[DFT-r2SCAN] CaB2O4 (calcium metaborate) in Ama2: heat of formation = -2.9 eV atom⁻¹ [observed: CaB2O4 (orthorhombic, Pbcn): formation enthalpy = -2031 kJ/mol]
[r2SCAN+rVV10] LaHI2 in R3m: theoretical E_g = 3.4 eV
[PET-OMAD-S (machine-learned potential)] Y2C (yttrium hypocarbide) in R-3m, at p = 6 GPa: V/N = 20 A^3/atom [observed: Y2C (R-3m) at ambient pressure: volume = 22.71 Å³/atom (diffraction)]
[GW (G0W0@r2SCAN)] LiB3O5 (LBO) in P1, start: r²SCAN: theoretical E_g = 10.2 eV [observed: LiB3O5 (Pna21): band gap = 7.75 eV (298 K, direct)]
[DFT-PBEsol] NaSrSb in P-62m: V/N = 31 A^3/atom
[PET-OMAD-S (machine-learned potential)] Si2As3PO14 in P1, (001) plane strained biaxially by -2%: ΔE vs. the undeformed cell = 8.026 meV per atom, average in-plane stress (tensile positive) = -6.211 GPa
[WC] GdYPt2Bi2 in R3m: largest on-site spin moment = 6.976 μB
[r2SCAN+rVV10] BaAgSb in P4/nmm: V/N = 31 A^3/atom [observed: BaAgSb (P63/mmc): volume = 30.99 Å³/atom (diffraction)]
[DFT-PBE] antiperovskite Mn3PtN in Pm-3m: maximum local moment m_max = 2.73 μB, net magnetization = 0.00 T, unsigned degree of spin polarisation at E_F = 0.0 %, ferromagnetic stabilization energy relative to the lowest competing magnetic order = -190 meV per magnetic atom
[r2SCAN+rVV10] SrPdBi in Pnma: current spin polarisation (positive for majority spin) = 0.0 %, root-mean-square band velocity at E_F = 4.36 10⁵ m/s, smallest unscreened plasma frequency for any polarisation direction = 2.56 eV, ρλ = 21.6 10⁻¹⁶ Ω m², ρλ along the best axis = 13.8 10⁻¹⁶ Ω m², ρ × λ (worst-case axis) = 33.6 10⁻¹⁶ Ω m²
[DFT-r2SCAN] Co3Ag in P63/mmc: largest on-site spin moment = 2.021 μB
[DFT-r2SCAN] NbH3 in Fm-3m: mass density = 6.49 g cm⁻³, E_hull (compound itself excluded from the hull) = 293 meV per atom, cohesive energy = 3.26 eV atom⁻¹, DOS(E_F) = 0.26 per eV per atom